Computed values

hexagonal Ca3Rh9Sn3Si2 (P-62m)
functional: r2SCAN
unscreened Drude plasma frequency ħω_p: 2.37 eV
lowest principal unscreened plasma frequency: 1.84 eV
energy of the lowest plasmon mode: 12.52 eV
percentage of solar radiation absorbed by an opaque slab: 46 %
VLT (10 nm film): 26 %
spectral extent of optical hyperbolicity: 0.00 eV

orthorhombic MnFe2Al3 (Pmmm), neutral aluminum vacancy defect (VAl), site 2t at 0.5 0.5 0.17, Al-rich
functional: r2SCAN
ΔE_f without atomic relaxation: 2.58 eV

K2ScCl5 (P4/mmm)
functional: r2SCAN
lowest optical-branch frequency at the BZ center (negative for an imaginary mode): -34.39 cm⁻¹
orientationally averaged electronic relative permittivity ε_r,∞: 2.514
directionally averaged long-wavelength refractive index: 1.586
extraordinary minus ordinary refractive index: 0.031

monoclinic ordered Ba0.75Ca0.25PAs (Cm)
functional: BEEF-vdW
enthalpy of formation: -0.73 eV atom⁻¹

tetragonal NbNi4P2 (P4_2/mnm)
functional: r2SCAN
density of states within about 0.4 eV of the Fermi energy: 0.654 states/eV per atom

orthorhombic dicalcium ferrite (Pnma)
functional: a study of an altermagnet's splitting in HSE06 (with r²SCAN+U's k-mesh correction)
remark: from a coarse k-mesh
mean altermagnetic spin-splitting energy calculated with the HSE06 hybrid functional: 0.009 eV

Na2Li(NH2)3 (P42/m), interstitial Li, in equilibrium with the phases into which the crystal would decompose
functional: r²SCAN with HSE06 band edges
defect formation energy with E_F halfway between the VBM and CBM: -0.46 eV

tetragonal BiZrGe2O8 (I-4m2)
functional: r2SCAN
remark: has imaginary modes; may be too low, without LO-TO splitting
high-frequency edge of the phonon DOS: 863 cm⁻¹

monoclinic PdGeTe3 (C2/m)
functional: r²SCAN+rVV10 shifted to the HSE06 gap
n (λ = 589 nm, E at 7° to a): 3.22
refractive index at 589 nm for light polarized nearly perpendicular to the ab plane: 4.50
index of refraction for b-polarized light (589 nm): 5.18

orthorhombic BaGa2Se2S2 (Cccm)
functional: r²SCAN+rVV10 shifted to the HSE06 gap
refractive index n_a at 589 nm: 2.46
index of refraction for b-polarized light (589 nm): 2.36
n (E ∥ c, λ = 589 nm): 2.26

tetragonal NiRh2Ir9 (P4/mmm)
functional: r2SCAN
enthalpy of formation: 0.02 eV atom⁻¹

MgIrZn2 (I4/mmm)
functional: r2SCAN
remark: metallic, and in good metals electrons carry most of the heat
electronic contribution to the thermal conductivity (WF law, PBEsol, 300 K): 62 W m⁻¹ K⁻¹
K/μ: 2.56
longitudinal sound velocity v_L: 4.55 km/s
v_t: 2.31 km/s
mean sound velocity v_m: 2.59 km/s
Debye temperature (Θ_D): 317 K
lower limit of lattice thermal conductivity: 0.87 W m⁻¹ K⁻¹

GaAlSb2 (I-42d)
functional: HSE06+SOC
thermopower S (undoped, a direction, 600 K): -347 μV/K
thermopower S (undoped, a direction, 900 K): -252 μV/K
intrinsic Seebeck coefficient along the c axis at 600 K: -275 μV/K
intrinsic Seebeck coefficient along the c axis at 900 K: -185 μV/K

C20H20Br4I2N4 (P-1)
functional: r²SCAN+rVV10
elastic stiffness constant C24: 10.0 GPa
elastic stiffness constant C25: 3.0 GPa
elastic stiffness constant C26: 2.8 GPa
elastic stiffness constant C34: 2.0 GPa
elastic stiffness constant C35: -3.8 GPa
elastic stiffness constant C36: 1.7 GPa

VCrRhIr (Pmmm)
functional: r2SCAN
enthalpy of formation: -0.35 eV atom⁻¹

monoclinic La2ThSc3Bi4Sb2(10-1) (C2/m)
functional: r2SCAN
surface energy per unit area: 0.53 J m-2

rhombohedral Na4MnSc3Te8 (R-3m)
functional: r²SCAN+rVV10
net magnetization: 0.25 μB per atom

tetragonal MgGeAs2(001) grown on tetragonal CdSnP2(100), coincidence cell 3
functional: r²SCAN+rVV10 with HSE06 band edges
remark: not checked against measurements
valence band offset of MgGeAs2 with respect to CdSnP2: 0.21 eV
conduction band offset of MgGeAs2 with respect to CdSnP2: 0.53 eV

hexagonal CuRhO2 (P6_3/mmc), temperature: 300, grain: 50
functional: Boltzmann equation in r²SCAN+U
directionally averaged κ_L at 300 K (BTE, r2SCAN+U): 74.02 W m⁻¹ K⁻¹
lowest directional κ_L at 300 K (r2SCAN+U, phonon BTE): 71.13 W m⁻¹ K⁻¹
lattice thermal conductivity anisotropy κ_max/κ_min at 300 K (r2SCAN+U, BTE): 1.06
mean phonon Γ/ω at 300 K (r2SCAN+U BTE): 0.70 %
off-diagonal share of the phonon thermal conductivity at 300 K in an r2SCAN+U BTE calculation: 0.16 %
mean phonon thermal conductivity κ_ph at 300 K and 50 nm grain size calculated using r2SCAN with a Hubbard U correction: 24.1 W m⁻¹ K⁻¹

tetragonal TiNb3Ir4 (P4/mmm)
functional: r2SCAN
Ti 3d contribution to N(E_F) in states per eV per Ti atom: 0.70
Nb 4d contribution to N(E_F) in states per eV per Nb atom: 0.92
Ir 5d contribution to N(E_F) in states per eV per Ir atom: 0.34

orthorhombic YNiPb(001) (Pnma), Y termination above NiPb
functional: r2SCAN
half the trace of the surface stress tensor (tensile positive): 1.6 N/m

SrAu4Cd2 (I4/mmm)
functional: r2SCAN
(ρλ)_max (worst transport axis): 21.6 ×10⁻¹⁶ Ω m²

high-pressure clinoenstatite (magnesium metasilicate), biaxial ε_∥ = +2%, (100) plane
functional: PET-MAD-S 1.6 (machine-learned potential)
atomic volume: 10.4 Å³/atom
experiment: unstrained MgSiO3 (Pbca): volume 10.41 Å³/atom (diffraction)

(N2H6)(BF4)2 (P-1)
functional: r²SCAN+SOC
spin splitting of the valence band: 0.00 meV
valence-band spin-splitting constant: 0.00 eV Å
conduction-band spin splitting Δ_c: 0.00 meV
k-linear conduction-band spin-splitting coefficient: 0.00 eV Å

rhombohedral KTmS2 (R-3m)
functional: PBEsol
atomic volume: 24.6 Å³/atom
experiment: volume 24.92 Å³/atom (293 K, diffraction)

orthorhombic FrYSiS4 (P2_12_12_1)
functional: r²SCAN+rVV10
atomic volume: 27.0 Å³/atom

monoclinic Ra2Cu2NpSe5 (C2/m)
functional: r²SCAN+rVV10
main component V_zz of the EFG tensor at Ra: -12.8 ×10²¹ V/m²
EFG asymmetry parameter η at the Ra site: 0.47
main component V_zz of the EFG tensor at Cu: 1.60 ×10²¹ V/m²
EFG asymmetry parameter η at the Cu site: 0.34
Cu quadrupolar coupling magnitude: 8.49 MHz
highest zero-field quadrupole resonance frequency of the Cu nuclei: 4.32 MHz

tetragonal Ca2Pt3CuAs4 (P-4m2)
functional: r2SCAN
absorptive part of the interband relative permittivity at 0.5 eV: 36
absorptive part of the interband relative permittivity at 0.75 eV: 41
absorptive part of the interband relative permittivity at 1 eV: 39
absorptive part of the interband relative permittivity at 1.25 eV: 28
absorptive part of the interband relative permittivity at 1.5 eV: 21
absorptive part of the interband relative permittivity at 2 eV: 8.1

trigonal LaMgGa2Al2 (P-3m1)
functional: r2SCAN
CIELAB lightness: 83
CIE 1976 a* coordinate: 1
colour coordinate b*: 3
CIELAB chroma C*: 4

Cs3Ag2Br (P4/mmm)
functional: LDA
lowest optical-branch frequency at the BZ center (negative for an imaginary mode): 34.11 cm⁻¹

cubic zinc monosulfide, substitutional chlorine impurity at the sulfur site (ClS), growth conditions giving the lowest defect formation energy
functional: r²SCAN with HSE06 band edges
defect formation energy at the valence band maximum (q = +1): -1.41 eV
defect formation energy at the valence band maximum (q = 0): 1.92 eV

tetragonal Ti2WSn (P4/mmm)
functional: r2SCAN
elastic stiffness constant C11: 291 GPa
elastic stiffness constant C12: 78.6 GPa
elastic stiffness constant C13: 130 GPa
elastic stiffness constant C33: 232 GPa
elastic stiffness constant C44: 130 GPa
elastic stiffness constant C66: 54.5 GPa